Simulation summary

YKSe₂ [P3̄m1, no. 164]; DFT (PBEsol); frequency of the lowest Γ-point optical mode (negative values denote imaginary frequencies) 81.53 1/cm; mean κ_lat (T = 300 K) 3.681 W/m·K; lattice thermal conductivity κ_⊥ (normal to c) at 300 K 4.639 W/m·K; c-axis κ_lat at 300 K 1.764 W/m·K; mean κ_lat of the monoisotopic crystal at T = 300 K 3.745 W/m·K
BaZnSnS4 [Fdd2], S vacancy, site 16b at 0.13 0.46 0.88; HSE06 hybrid DFT (remark: further charges may be stable); (2+/0) level relative to the valence band maximum 1.02 eV; (2+/0) level's depth below the conduction band minimum 2.40 eV
Zr₂Co₂Ni [Immm, no. 71]; MACE-MPA-0 (machine-learned potential); frequency of the lowest Γ-point optical mode (negative values denote imaginary frequencies) 109.8 1/cm
Li₆WN₄ [P4₂/nmc, no. 137]; r2SCAN meta-GGA; pressure coefficient of the band gap dE_g/dP 25.3 meV/GPa; theoretical ∂E_g/∂(ln V) -2.26 eV; theoretical rate of change of the minimum vertical gap with the natural logarithm of volume -2.10 eV; bulk modulus (K) 89.4 GPa
AlSb [F-43m], Sb on Al's site; HSE06 hybrid DFT; no-phonon line energy for hole trapping by the defect in charge state 0 0.98 eV; reorganisation energy λ for hole capture by a centre of charge 0 0.14 eV; average phonon energy for hole capture in charge state 0 31 meV; classical energy barrier for hole capture by multiphonon emission at charge 0 1.22 eV; peak emission energy E_em for hole capture at charge 0 (if radiative) 0.84 eV; 300 K emission peak width (FWHM) for capture of a VBM hole by the 0 charge state 0.22 eV
V₃Pd contact to InGaP₂ (001); r2SCAN with HSE06 band edges (remark: this method failed its lab check); n-type SBH 0.71 eV; p-type SBH 1.03 eV
Ba2TiTe4 [P21/m]; HSE06 hybrid DFT; theoretical lowest direct bandgap 1.85 eV; theoretical band gap including spin-orbit coupling 1.79 eV; theoretical min. direct gap (incl. SOC) 1.80 eV
1L-SnSe in contact with IrTe₂; r2SCAN+rVV10; unrelaxed work of separation W_sep 0.412 J m-2; vertical separation d_z at the interface 3.21 Å; contact work function 5.12 eV; shift of the vacuum level caused by the 2D overlayer -0.481 eV
TlCu₃₁O₄₈ [R3, no. 146]; r2SCAN+U; modulus of elasticity in shear 92 GPa; Young's modulus of elasticity 238 GPa
CoNiCu3Al5 [Cm]; DFT-LDA; mean density of states in a window of roughly ±0.2 eV centred on E_F 0.355 states/eV per atom
Nb₃Zn₃N [Fd3̄m, no. 227]; r2SCAN meta-GGA; λ_dip (reflectance) 440 nm; dip reflectance 45 %
YAlO₃ [R3̄c, no. 167], at 300 kelvin; r2SCAN meta-GGA; phonon thermal conductivity 4.0 W/m·K; isotopically pure lattice thermal conductivity 4.0 W/m·K; lattice thermal conductivity of a polycrystal with 100 nm grains 3.8 W/m·K; phononic thermal diffusivity 1.3 mm²/s; constant-volume heat capacity 2.97 MJ/(m³ K); heat-capacity-weighted anharmonic linewidth (% of frequency) 5.1; vs measured: YAlO3 (orthorhombic, Pnma): thermal conductivity 11 W/(m K) (single crystal, 300 K, undoped)
K₂UO₄ [Cmmm, no. 65]; r2SCAN meta-GGA (remark: doubtful); electron effective mass m* 8.60 m0
Nb₂Ga₃ [Fdd2, no. 43]; r2SCAN meta-GGA; electronic DOS at the Fermi energy 0.46 per eV per atom
TiWO₄ [C2/m, no. 12], with the lattice vectors of TiVO₄; HSE06 hybrid DFT; theoretical band gap E_g 0.00 eV
C₂₄H₂₆N₄O₁₄Zn [P1̄, no. 2]; r2SCAN+rVV10; average Bader volume of N 8.2 Å³; average Bader volume of H 4.6 Å³; average Bader volume of Zn 8.8 Å³; average Bader volume of C 9.8 Å³; average Bader volume of O 16.5 Å³
LiBeAs(001) [P4/nmm, no. 129], terminated by Li over As; r2SCAN meta-GGA; tensile surface stress τ averaged over in-plane directions 0.5 N/m
Zr3RhPd2Al3 [P-62m]; r2SCAN meta-GGA; bare conduction-electron plasma energy E_p 3.41 eV; minimum principal-axis bare plasma energy ħω_p,min 2.02 eV; energy of the lowest plasmon mode 16.26 eV; LSPR quality factor −ε′/ε″ (λ = 633 nm) 0.08; percentage of solar radiation absorbed by an opaque slab 44 %; luminous transmittance of a 10 nm thick film 21 %
Mg₃Au₃Ga₈ [Immm, no. 71]; r2SCAN meta-GGA; ε_1 at 633 nm -14; Im(ε) at 633 nm 37
Cs₂CeBi₂S₆ [C2/m, no. 12]; r2SCAN+rVV10; energy above hull (E_hull) 9 meV/atom; crystal binding energy relative to isolated atoms 3.92 eV per atom; calculated density 4.76 g/cm3; formation energy E_f calculated with spin–orbit coupling (SOC) -1.179 eV per atom
a-SiO₂, Pb dopant on a Si site; HSE06 hybrid DFT (remark: this method missed its lab check; a learned potential made the glass; HSE06 spreads holes too much in silica); standard deviation of the site distribution of vertical levels for the +1 to 0 transition, referenced to the valence band top 0.30 eV; standard deviation of the site distribution of vertical levels for the 0 to -1 transition, referenced to the valence band top 0.25 eV; standard deviation of the site distribution of vertical levels for the -1 to 0 transition, referenced to the valence band top 0.15 eV; standard deviation of the site distribution of vertical levels for the -1 to -2 transition, referenced to the valence band top 0.22 eV; standard deviation of the site distribution of vertical levels for the -2 to -1 transition, referenced to the valence band top 0.41 eV
Cs₂Li₂PaS₄ [C2/m, no. 12]; r2SCAN+rVV10; n-type DOS effective mass 5.5 m0; effective conduction band density of states (300 K) 3.3e+20 per cm³; separation between the lowest conduction band and the next one of the same spin 0.13 eV; hole density-of-states effective mass 26 m0; 300 K effective density of valence-band states N_V 3.3e+21 per cm³; ΔE to next VB (same spin) 2.00 eV
scheelite YNbO₄, -0.75% uniaxial deformation along [001]; DD-RSH-CAM+SOC; theoretical band gap E_g 6.73 eV; vs measured: YNbO4 (C2/c): optical gap 4.4 eV (at an unstated temperature, from Tauc plots of transmittance, on a single crystal)
HfTiZnC [R3m, no. 160]; r2SCAN meta-GGA; Fermi-level DOS projected onto Hf 5d orbitals (per eV per Hf atom) 0.60; Fermi-level DOS projected onto Ti 3d orbitals (per eV per Ti atom) 0.77; Fermi-level DOS projected onto Zn 3d orbitals (per eV per Zn atom) 0.008; Fermi-level DOS projected onto C 2p orbitals (per eV per C atom) 0.12
Sn₃IrS₈ [C2/m, no. 12]; r2SCAN+rVV10; E_form -0.49 eV per atom
RbGaHfBr₆ [P3̄1c, no. 163]; r2SCAN+rVV10; n-type DOS effective mass 19 m0; effective conduction band density of states (300 K) 2.1e+21 per cm³; energy separation between the two lowest conduction bands 0.00 eV; hole effective mass m_p* 11 m0; hole density-of-states effective mass 18 m0; 300 K effective density of valence-band states N_V 1.9e+21 per cm³
AgIn(BF4)2 [P-3]; r2SCAN meta-GGA (remark: has imaginary modes); high-frequency dielectric constant ε_∞ 2.24; refractive index n 1.50; birefringence 0.011; sub-bandgap reflectance 0.040; electronic dipole polarizability 12.6 Å³ per formula unit; highest polar longitudinal optical phonon frequency 1123 1/cm
BaNb₂O₄ [Pbcm, no. 57], O-site vacancy, defect at 4d (0.48, 0.65, 0.25), synthesis conditions under which it forms most readily; r2SCAN with HSE06 band edges; formation energy (charge 0, Fermi level at VBM) 1.21 eV; formation energy (charge -1, Fermi level at VBM) 2.19 eV; formation energy (charge -2, Fermi level at VBM) 4.18 eV
CoRhAl₂ [P4/mmm, no. 123]; r2SCAN meta-GGA; K_0 199 GPa
ScZr₆Rh₂ [C2/m, no. 12]; r2SCAN meta-GGA; C46 -9.0 GPa
Zr3IrPdAuZn3 [P-6]; r2SCAN meta-GGA; interband contribution to ε_2 at 3 eV 13; interband contribution to ε_2 at 5 eV 9.6
Gd₄Hf₃O₁₂ [P1̄, no. 2], at 300 kelvin; r2SCAN meta-GGA; κ_L,a 6.9 W/m·K; lattice thermal conductivity along the b axis 7.5 W/m·K; phonon thermal conductivity parallel to c 5.7 W/m·K